monoclinic Pt$_2$Y$_6$Te$_3$S (C2/m, no. 12) / r²SCAN+rVV10 / energy above hull 40 meV/atom / cohesive energy 5.68 eV/atom / states at Fermi level 0.49 per eV per atom / unenhanced Sommerfeld coefficient 14.0 mJ/(mol K²) / density 7.00 g/cm³ / formation energy with spin-orbit coupling -1.603 eV/atom
cubic La$_3$MgO (Pm-3m, no. 221) / PET-OMAD-S (machine-learned potential) / lowest optical phonon at the zone centre (negative if imaginary) 48.35 cm⁻¹ / mean linear thermal expansion coefficient at 300 K 13.15 10⁻⁶/K / mean Grüneisen parameter at 300 K 1.408 / heat capacity at constant pressure at 300 K 121.80 J/(mol K) / entropy at 298.15 K 225.45 J/(mol K)
monoclinic Hf$_2$TeS$_6$ (C2/m, no. 12) / r²SCAN+rVV10 / isochoric heat capacity (50 K) 56.7 J/(mol K) / isochoric heat capacity (100 K) 121.5 J/(mol K) / isochoric heat capacity (200 K) 185.4 J/(mol K) / isochoric heat capacity (298 K) 205.2 J/(mol K) / isochoric heat capacity (600 K) 219.6 J/(mol K) / isochoric heat capacity (1000 K) 222.3 J/(mol K)
tetragonal PtO (platinum(II) oxide) (P4$_2$/mmc, no. 131) / r2SCAN meta-GGA / entropy at 298.15 K 43.64 J/(mol K)
orthorhombic WNb$_2$TaTe$_8$ (Imm2, no. 44) / PBEsol+DMFT / electronic heat capacity coefficient γ 21.28 mJ/(mol K²)
monoclinic Sc$_2$Y$_3$S$_7$ (Cm, no. 8) / r2SCAN meta-GGA / energy above hull 6 meV/atom / cohesive energy 5.76 eV/atom / states at Fermi level 0.13 per eV per atom / unenhanced Sommerfeld coefficient 3.6 mJ/(mol K²) / density 3.78 g/cm³
cubic Ti$_3$AlN$_4$ (Pm-3m, no. 221) / r2SCAN meta-GGA / energy above hull 169 meV/atom / cohesive energy 6.30 eV/atom / states at Fermi level 0.37 per eV per atom / unenhanced Sommerfeld coefficient 6.96 mJ/(mol K²) / density 5.07 g/cm³
scheelite-type calcium selenate (CaSeO4) / r²SCAN+rVV10, harmonic / top of the phonon spectrum by r2SCAN 934 cm⁻¹ / vibrational entropy at 298 K by r2SCAN 110.4 J/(mol K) / most imaginary phonon (negative, or 0 if there is none) by r2SCAN 0 cm⁻¹ / harmonic heat capacity per volume at 298 K by r2SCAN with dispersion forces 2.467 MJ/(m³·K)
tetragonal AlAg$_6$Li$_2$ (P4$_2$/mnm, no. 136) / r²SCAN, harmonic, at constant volume / harmonic heat capacity at 298 K by r2SCAN 209.7 J/(mol K)
A15 IrTi$_3$ / PBEsol+DMFT / electronic heat capacity coefficient γ 18.944 mJ/(mol K²); vs measured: Sommerfeld coefficient = 22.48 mJ/(mol K²) (from the heat capacity, on a polycrystal)
triclinic SrCuS$_2$O$_8$ (P-1, no. 2) / r2SCAN meta-GGA / isochoric heat capacity (50 K) 44 J/(mol K) / isochoric heat capacity (100 K) 98 J/(mol K) / isochoric heat capacity (200 K) 160 J/(mol K) / isochoric heat capacity (298 K) 198 J/(mol K) / isochoric heat capacity (600 K) 258 J/(mol K) / isochoric heat capacity (1000 K) 282 J/(mol K)
(001)-oriented cubic AgNi$_4$S$_8$ surface (F-43m, no. 216), 9.6 Å film / PBEsol+DMFT / electronic heat capacity coefficient γ 19.29 mJ/(mol K²)
monoclinic PdIrHf$_2$ (C2/m, no. 12) / r2SCAN meta-GGA / energy above hull 0.0 meV/atom / cohesive energy 6.88 eV/atom / states at Fermi level 0.65 per eV per atom / unenhanced Sommerfeld coefficient 6.08 mJ/(mol K²) / density 14.93 g/cm³ / formation energy with spin-orbit coupling -0.890 eV/atom
tetragonal AuRh$_2$La$_4$ (I-42d, no. 122) / r2SCAN meta-GGA / energy above hull 8 meV/atom / cohesive energy 5.04 eV/atom / states at Fermi level 0.95 per eV per atom / unenhanced Sommerfeld coefficient 15.68 mJ/(mol K²) / density 8.35 g/cm³ / formation energy with spin-orbit coupling -0.754 eV/atom
orthorhombic Au$_2$Cu$_3$La$_3$ (Cmcm, no. 63) / r2SCAN meta-GGA / energy above hull 48 meV/atom / cohesive energy 4.28 eV/atom / states at Fermi level 0.73 per eV per atom / unenhanced Sommerfeld coefficient 13.76 mJ/(mol K²) / density 8.90 g/cm³ / formation energy with spin-orbit coupling -0.502 eV/atom
trigonal MnPbCaCl$_6$ (P-31c, no. 163) / r²SCAN+U+rVV10 / vibrational entropy (50 K) 57.6 J/(mol K) / vibrational entropy (100 K) 142.2 J/(mol K) / vibrational entropy (200 K) 269.1 J/(mol K) / vibrational entropy (298 K) 352.8 J/(mol K) / vibrational entropy (600 K) 505.8 J/(mol K) / vibrational entropy (1000 K) 619.2 J/(mol K)